Al3Cr4Nb (P4/mmm) was studied in GGA-PBEsol, where its C11 equals 248.4 GPa, its C12 equals 108.9 GPa, its C13 equals 90.45 GPa, its C33 equals 227.3 GPa, its C44 equals 102.3 GPa and its Voigt-Reuss-Hill Poisson ratio ν_VRH equals 0.241.

Within r2SCAN+D4, cubic silicon hexaboride (remark: from a calculation that gave no moduli) is found to have a C11 of 426 GPa, a C12 of 23.2 GPa, a C13 of 23.2 GPa, a C33 of 426 GPa, a C44 of -13.9 GPa and a C66 of -13.9 GPa.

Within BLYP, beta-gallium(II) sulfide (remark: it relaxed far from the starting structure; from a calculation that gave no moduli) is found to have a C11 of 58.5 GPa, a C12 of 12.9 GPa, a C13 of 0.0 GPa, a C33 of 0.1 GPa, a C44 of 0.0 GPa and a C66 of 22.8 GPa. As measured, GaS (P63/mmc) has a C11 of 122 GPa (Brillouin scattering by Polian et al.), a C12 of 33 GPa, a C13 of 15 GPa (295 K, ultrasound), a C33 of 36 GPa, a C44 of 12 GPa (single crystal) and a C66 of 44.3 GPa (Brillouin scattering by Polian et al.).

Within PET-OMat-S (machine-learned potential), Hg4AgCuAl2 (R-3m) is found to have a C11 of 80.07 GPa, a C12 of 66.81 GPa, a C13 of 49.37 GPa, a C33 of 55.06 GPa and a C44 of -1.96 GPa.

Within SevenNet-0 (machine-learned potential), AsBaRb (P-62m) is found to have a C11 of 20.90 GPa, a C12 of 22.95 GPa, a C13 of 12.63 GPa, a C33 of 45.90 GPa and a C44 of 7.32 GPa.

ThCu2As2 (P-3m1) (on the lattice of ThCu2P2) was studied in GGA-PBEsol, where its C11 equals 257.3 GPa, its C12 equals 122.9 GPa, its C13 equals 123.2 GPa, its C33 equals 256.3 GPa and its C44 equals -60.94 GPa.

Within GGA-PBEsol, Mo2N4RuTi (P-3m1) (remark: doubtful: the cell is unstable against strain in DFT) is found to have a C11 of 549.5 GPa, a C12 of 235.0 GPa, a C13 of 207.6 GPa, a C33 of 696.8 GPa and a C44 of -66.38 GPa.

cesium hexafluoroaluminate (I4/m) was studied in PET-MAD-S 1.6 (machine-learned potential), where its C11 equals 54.76 GPa, its C12 equals 37.78 GPa, its C13 equals 22.57 GPa, its C33 equals 69.78 GPa and its C44 equals -2.80 GPa.